DFT results

We ran r2SCAN+D3(BJ)-ATM on Y2SiGeO7 (space group P21/m) and found that its highest Gamma-point phonon wavenumber of the calculated cell is 1006 1/cm and its ΔE<sub>mix</sub> vs. P21/m Y<sub>2</sub>Si<sub>2</sub>O<sub>7</sub> and P21/m Y<sub>2</sub>Ge<sub>2</sub>O<sub>7</sub> is 0.251 meV per atom.
Experimentally, GaSb (F-43m) has a band gap of 0.67 eV. We ran HSE06 with spin-orbit coupling on GaSb (gallium(III) antimonide) and found that its computed electronic band gap is 0.6 eV.
We ran r2SCAN+rVV10 on the (0001) surface of Sb8Te3 (space group R-3m) (ending in Te over Sb) and found that its WF is 4.4 eV.
When LuMoO<sub>4</sub> (space group P-1, triclinic) is calculated with r2SCAN, quasi-harmonic to first order, the r²SCAN orientation-averaged coefficient of linear thermal expansion at 300 K is 5.9 ppm/K, the average linear thermal expansion coefficient from 300 to 1000 K calculated with r2SCAN is 6.9 ppm/K, the mode-averaged Grüneisen parameter at 300 K calculated with the r²SCAN functional is 0.73 and the r2SCAN thermal pressure coefficient at 300 K is 1.82 MPa/K.
When CaRu<sub>2</sub>Ge<sub>2</sub> (space group I4/mmm, tetragonal) is calculated with HSE, the lowest zone-center optical phonon frequency (negative if imaginary) is 146.7 1/cm.
We ran r²SCAN on La3Ni3Si7 (space group Amm2) and found that its bulk elastic modulus is 115 GPa.
When Ba<sub>2</sub>Sn (space group Fm-3m, cubic) is calculated with r2SCAN shifted to the HSE06 gap, the absorption coefficient at 589 nm from direct transitions is 46 per μm and the photovoltaic efficiency limit of a 0.5 μm film from direct optical transitions is 13.9 %.
When Mg<sub>6</sub>Pd (space group Cmcm, orthorhombic) is calculated with r²SCAN, the abs. cross section per particle volume (small sphere in water, 400–700 nm) is 11 μm²/μm³ and the abs. cross section per particle volume (small sphere in water, 700–1350 nm) is 2.2 μm²/μm³.